Computed values

Within MACE-MPA-0 (machine-learned potential), orthorhombic cesium lead bromide (uniaxial strain ∥ [010]: -0.8%) is found to have an average volume per atom of 41 A^3/atom. Experimentally, unstrained CsPbBr3 (Pnma) has a volume of 39.66 Å³/atom (293 K, diffraction).
CsKBe2Br6 (Cm) (+1.5% biaxial strain in the (100) plane) was studied in SevenNet-l3i5 (machine-learned potential), where its average volume per atom equals 36 A^3/atom.